{"formula": "natalyite (NaVSi₂O₆)", "xc": "PBE0", "lattice parameter a [Å]": 9.665, "unit-cell parameter b [Å]": 8.721, "lattice constant c [Å]": 5.312, "beta [deg]": 106.92, "experiment": "a = 9.634, b = 8.741, c = 5.296 Å (on the paper's own axes)"}
{"formula": "Cu10SnGe", "sg": "C2/m", "xc": "r²SCAN", "lattice parameter a [Å]": 7.622, "unit-cell parameter b [Å]": 7.621, "lattice constant c [Å]": 5.542, "volumetric mass density [g/cm^3]": 9.073, "average nearest-neighbor distance [Å]": 2.529, "conventional unit-cell parameter β [deg]": 109.9}
{"formula": "Al4 As1 In1 Sb4", "sg": "#82", "case": "P = 1 GPa", "xc": "HSE", "lattice parameter a [Å]": 9.642, "lattice constant c [Å]": 6.101, "volumetric mass density [g/cm^3]": 4.594, "average nearest-neighbor distance [Å]": 2.579, "⟨dNN⟩ (As site, 4-fold coordination) [Å]": 2.479}
{"formula": "C₈H₇NO₂", "sg": "#4", "case": "P = 1 GPa", "xc": "r2SCAN+D3(BJ)", "remark": "doubtful: two programs disagree under rVV10", "lattice parameter a [Å]": 3.676}
{"formula": "O3 Te1", "sg": "#52", "xc": "r²SCAN", "lattice parameter a [Å]": 5.141, "unit-cell parameter b [Å]": 4.819, "lattice constant c [Å]": 8.363, "volumetric mass density [g/cm^3]": 5.630, "average nearest-neighbor distance [Å]": 1.921, "experiment": "O3 Te1 (R-3c): density = 5.07 g/cm³"}
{"formula": "Fe2 O5 Ti1", "sg": "#15", "case": "Ni substitutional on Fe, 1-in-8 replacement", "xc": "HSE", "lattice parameter a [Å]": 10.05, "unit-cell parameter b [Å]": 5.014, "lattice constant c [Å]": 7.067, "average nearest-neighbor distance at the 6-coordinate dopant site [Å]": 2.068, "ΔV_atom/V_atom [%]": -0.302}
{"formula": "BiSb3S2Se2Te2", "sg": "Cm", "xc": "r2SCAN+D3(BJ)", "lattice parameter a [Å]": 19.81, "unit-cell parameter b [Å]": 4.094, "lattice constant c [Å]": 7.089, "volumetric mass density [g/cm^3]": 6.109, "average nearest-neighbor distance [Å]": 2.833, "conventional unit-cell parameter β [deg]": 96.11}
{"formula": "Al3 Li1 N4 Sr1", "sg": "#2", "xc": "PBE+D3", "lattice parameter a [Å]": 5.819, "unit-cell parameter b [Å]": 7.449, "lattice constant c [Å]": 9.895, "interaxial angle alpha [deg]": 83.51, "beta [deg]": 76.79, "γ [deg]": 79.55}
{"formula": "Ni1 Pt3 Si4 Zr2", "sg": "#115", "case": "Zn substitutional on Ni, 1-in-4 replacement", "xc": "r²SCAN", "lattice parameter a [Å]": 3.845, "lattice constant c [Å]": 10.60, "average nearest-neighbor distance at the 4-coordinate dopant site [Å]": 2.474, "ΔV_atom/V_atom [%]": 0.643}
{"formula": "Al1 Nb3", "sg": "#123", "xc": "r²SCAN", "lattice parameter a [Å]": 3.396, "lattice constant c [Å]": 6.054, "volumetric mass density [g/cm^3]": 7.269, "average nearest-neighbor distance [Å]": 2.836, "average distance between Nb and its 8 nearest neighbours [Å]": 2.841, "experiment": "Al1 Nb3 (Pm-3n): density = 7.2 g/cm³"}